Task: estimate the r2SCAN+rVV10 result for KPbBiBr6 in P-31c.
Answer: formation energy -1.14 eV per atom

Q: What does r²SCAN give for epsilon-dithulium trisulfide?
A: The formation energy is -2.39 eV per atom.

Task: estimate the SCAN result for AlSi3C3N in Pm.
Answer: formation energy -0.57 eV per atom

As measured, TiRu (Pm-3m) has a formation enthalpy of -154 kJ/mol (by calorimetry).
Q: What does DFT-LDA give for B2 TiRu in Pm-3m?
A: The formation energy is -0.74 eV per atom.

Task: estimate the GGA-PBEsol result for Mg4Pt2SnGe in P-6m2.
Answer: formation energy -0.56 eV per atom

Q: What does r2SCAN+rVV10 give for a random substitutional alloy of Ge0.867Hg0.133Te in R3m?
A: The formation energy is -0.04 eV per atom.

Measurements on GaN (P63mc) find a formation enthalpy of -0.81 eV/atom (298 K, thermochemical tables).
Q: What does B3LYP give for α-gallium mononitride?
A: The formation energy is -0.49 eV per atom.

Task: estimate the PET-MAD-S 1.6 (machine-learned potential) result for Hf2Zr2CN3 in Pmmm.
Answer: formation energy -1.77 eV per atom

Q: What does PET-MAD-S 1.6 (machine-learned potential) give for SrHfIrAl in F-43m?
A: The formation energy is -0.15 eV per atom.

Q: What does r2SCANh give for Mg8Cd4Zn3BeS16 in I-4m2?
A: The formation energy is -1.30 eV per atom.

Q: What does r2SCAN+rVV10 give for HgAsP in R3m?
A: The formation energy is 0.06 eV per atom.

Experiment gives SnS (Pnma) a formation enthalpy of -100 kJ/mol, or -0.518 eV/atom (298 K).
Q: What does r2SCAN+rVV10 give for SnS (stannous sulfide) in P4/m?
A: The formation energy is -0.40 eV per atom.

Q: What does r²SCAN give for Ta6Ni16Ge3As4 in I4/mmm?
A: The formation energy is -0.34 eV per atom.

Q: What does r2SCAN+U give for LiMn2F7 in C2/c?
A: The formation energy is -2.86 eV per atom.

Q: What does r²SCAN give for Ba3ZnTiWO9 in P63mc?
A: The formation energy is -2.93 eV per atom.

Q: What does r2SCAN+rVV10 give for KSn3As3 in Pnma?
A: The formation energy is -0.32 eV per atom.

Q: What does HSE give for K5CuP2 in R-3m?
A: The formation energy is -0.30 eV per atom.

Task: estimate the rev-vdW-DF2 result for Ga4S4TeSe in Cm.
Answer: formation energy -0.55 eV per atom

Q: What does r2SCAN+SOC give for TaP2 (tantalum diphosphide) in C2/m?
A: The formation energy is -0.75 eV per atom.

Q: What does PET-MAD-S 1.6 (machine-learned potential) give for SrPtGe in P213?
A: The formation energy is -0.99 eV per atom.

Q: What does r²SCAN give for Sc6PtP2S3 in C2/m?
A: The formation energy is -1.82 eV per atom.

Q: What does r²SCAN give for Y3Cu4Si2 in P-62m?
A: The formation energy is -0.49 eV per atom.

Q: What does r2SCAN+rVV10 give for CsCeSe2 in P63/mmc?
A: The formation energy is -2.03 eV per atom.

Task: estimate the r²SCAN result for YTaGe in I4/mmm.
Answer: formation energy -0.66 eV per atom